nickel antimonide (Ni<sub>3</sub>Sb) (I4/mmm, #139)
functional: PBEsol
atomic volume: 12.4 Å^3/atom
experimental value: Ni3Sb (Pmmn): volume 13.02 Å³/atom (diffraction)

Cu contact on Ga<sub>2</sub>AsP(001)
functional: r²SCAN
specific interfacial energy: 1.25 J m-2

cuprous oxide (Pn-3m, #224), complex formed by a chlorine-for-oxygen substitution and a sodium-for-copper substitution (Cl<sub>O</sub>–Na<sub>Cu</sub>)
functional: r²SCAN
remark: Cl_O–Na_Cu(-1) has rearranged away from the named sites
metastable (0/-) level relative to the valence band maximum: 0.39 eV

lithium tetraiodoindate (P2<sub>1</sub>/c, #14)
functional: HSE06
calculated minimum direct band gap: 3.19 eV
bandgap calculated with spin–orbit coupling (SOC): 2.87 eV
calculated min. direct gap (incl. SOC): 2.87 eV

C<sub>12</sub>H<sub>21</sub>NO<sub>3</sub>S (P2<sub>1</sub>, #4)
functional: r2SCAN+rVV10
absolute value of the nuclear quadrupole coupling constant of sulfur: 34.8 MHz
highest-frequency S NQR line: 17.9 MHz

ZrSn2Se4 (Pbam), electrons
functional: HSE06+SOC
Seebeck coefficient (1e+18 cm⁻³ doping, 300 K): -610 μV K⁻¹
Seebeck coefficient (1e+19 cm⁻³ doping, 300 K): -412 μV K⁻¹
Seebeck coefficient (1e+20 cm⁻³ doping, 300 K): -220 μV K⁻¹
Seebeck coefficient (1e+21 cm⁻³ doping, 300 K): -34 μV K⁻¹

LuCu6Ta7O22 (R-3)
functional: r²SCAN
ρ: 8.42 g/cm^3
E<sub>compound</sub> − E<sub>competing</sub> phases: 47 meV per atom
cohesive energy per atom: 6.52 eV per atom

calcium aluminum chromium oxide (Ca<sub>4</sub>Al<sub>6</sub>CrO<sub>16</sub>) (I-4, #82)
functional: r²SCAN
remark: signs depend on the cell's orientation
clamped-ion electro-optic coefficient r<sub>41</sub>: 0.08 pm/V
clamped-ion electro-optic coefficient r<sub>63</sub>: 0.08 pm/V
clamped-ion electro-optic coefficient r<sub>51</sub>: -0.53 pm/V
clamped-ion electro-optic coefficient r<sub>13</sub>: -0.53 pm/V

lead molybdenum fluoride (PbMoF<sub>6</sub>) (I4/m, #87)
functional: LAK
largest atomic spin magnetic moment: 1.707 Bohr magnetons

hafnium zirconium tantalum nitride (HfZr<sub>2</sub>TaN<sub>4</sub>) (P2/m, #10)
functional: r²SCAN
remark: metallic, and in good metals electrons carry most of the heat
bulk modulus divided by modulus of rigidity: 1.80
longitudinal wave velocity: 6.82 km s⁻¹
transverse sound velocity: 3.86 km s⁻¹
average acoustic velocity: 4.29 km s⁻¹
Debye temp.: 565 K
minimum lattice thermal conductivity: 1.6 W/m·K

Y2ScSbO7 (Imma)
functional: r²SCAN
Bader partial charge averaged over Y sites: 2.28 e
Bader partial charge averaged over Sc sites: 2.13 e
Bader partial charge averaged over Sb sites: 3.09 e
Bader partial charge averaged over O sites: -1.40 e

intermetallic Hf<sub>2</sub>MoIn (P4/mmm, #123), at 4 GPa
functional: WC
lowest ω<sub>opt</sub>(Γ) (< 0 if imaginary): 94.70 cm^-1

RuSiP3O11 (R-3c), at 300 K
functional: r²SCAN
third-order force as a percentage of the second-order force for classical thermal displacements: 13
percentage share of four-phonon interactions in the scattering of heat-conducting phonons: 15
tunnelling contribution as a percentage of thermal conductivity: 12

La2Cl5At (Pm)
functional: r2SCAN+rVV10
calculated largest energy gap near the Fermi level: 3.255 eV
calculated energy of the lowest unoccupied state relative to the highest occupied state: 3.255 eV

Ca3In2As4 (Pnnm), Ca vacancy, site 4g at 0.28 0.2 0
functional: HSE06
(0/-) level relative to the valence band maximum: 0.01 eV
(0/-) level's depth below the conduction band minimum: 0.86 eV
(-/2-) level relative to the valence band maximum: 0.04 eV
(-/2-) level's depth below the conduction band minimum: 0.83 eV

LaPtP (P63/mmc)
functional: r²SCAN
unscreened free-carrier plasma energy ħω_p: 2.72 eV
smallest principal Drude plasma energy ħω_p: 1.81 eV
position of the lowest plasmon resonance: 14.50 eV
solar absorptance α<sub>s</sub> (opaque): 56 %
fraction of daylight transmitted by a 10-nm-thick film: 40 %
hyperbolic bandwidth: 0.00 eV

La<sub>6</sub>CO<sub>2</sub>N<sub>3</sub> (C2/m, #12)
functional: r²SCAN
real permittivity ε′ at 633 nm: 3.6
imaginary part of the relative permittivity at 633 nm: 2.7

magnesium indium nitride (MgIn<sub>2</sub>N<sub>2</sub>) (R-3m, #166), iron interstitial (Fe<sub>i</sub>)
functional: the study of a defect (r2SCAN, against HSE06's band edges)
defect formation energy at mid-gap under the most favorable growth conditions: 2.14 eV
formation energy of the interstitial with the Fermi level at midgap, referenced to the pure element: 1.95 eV

intermetallic Y<sub>5</sub>Mg<sub>4</sub>Au (P4/mmm, #123)
functional: r²SCAN
D(E<sub>F</sub>): 0.78 per eV per atom

B<sub>4</sub>C(010) covered by AgInTe<sub>2</sub>(110)
functional: r2SCAN+rVV10
shortest interatomic distance across the interface: 2.17 Å
interface dipole: 0.405 eV

TaNbNi2Al4 (Cm), (010) surface, 5.6 Å film
functional: BEEF-vdW
remark: doubtful: it includes the strain energy of another functional's geometry
E<sub>surf</sub>: 1.99 J m-2

sodium gallium vanadium fluoride (Na<sub>2</sub>GaVF<sub>8</sub>) (Cmmm, #65)
functional: r2SCAN+U
Curie–Weiss temperature: -0.62 K

C<sub>2</sub>H<sub>16</sub>N<sub>4</sub>O<sub>18</sub>P<sub>2</sub>U<sub>2</sub> (P-1, #2)
functional: r2SCAN+rVV10
shear modulus G: 12.7 GPa
modulus of elasticity: 33.3 GPa
negative ratio of transverse to axial strain: 0.31
ρ: 3.43 g/cm^3
modulus of hydrostatic compression: 25.2 GPa
universal elastic anisotropy index: 2.7

Ag3Ru5Te10 (P21/c)
functional: r2SCAN+rVV10
total magnetic moment per atom: 0.00 μB/atom

Y2Pt4GaGe3 (P-4m2)
functional: r²SCAN
real permittivity ε′ at 633 nm: -3.9
imaginary part of the relative permittivity at 633 nm: 11

intermetallic Pd<sub>3</sub>Al(111) slab (Pm-3m, #221)
functional: r²SCAN
work function Φ: 4.87 eV

SrCo<sub>2</sub>GeO<sub>6</sub> (Ama2, #40)
functional: r2SCAN+U
atomic volume: 12.2 Å^3/atom

titanium molybdenum carbide (TiMoC) (R3m, #160)
functional: HSE06
electronic density of states near the Fermi level (within about 0.2 eV): 0.494 states/eV per atom
average band velocity magnitude at E<sub>F</sub>: 3.047 10⁵ m/s

C<sub>13</sub>H<sub>10</sub>ClNO<sub>2</sub> (P-1, #2)
functional: r2SCAN+rVV10
electron DOS mass m<sub>de</sub>: 4.9 mₑ
effective DOS N<sub>c</sub> (T = 300 K): 2.7e+20 per cm³
gap to the next-higher conduction band: 0.02 eV
hole effective mass: 4.5 mₑ
density-of-states mass m<sub>d</sub>* for holes: 5.5 mₑ
N<sub>v</sub> at 300 K: 3.2e+20 per cm³

calcium cerium zirconium phosphide (Ca<sub>3</sub>Ce<sub>2</sub>ZrP<sub>6</sub>) (C2/m, #12)
functional: HSE06
calculated minimum direct band gap: 1.24 eV
bandgap calculated with spin–orbit coupling (SOC): 0.68 eV

calcium orthostannate (Imma, #74)
functional: r2SCAN with HSE06 band edges
p-type doping limit above the VBM: 1.71 eV
n-type Fermi-level limit below the conduction band edge: -0.02 eV

intermetallic AuSn<sub>5</sub> (Cmmm, #65)
functional: r²SCAN
ρ × λ (worst axis): 11.8 ×10⁻¹⁶ Ω m²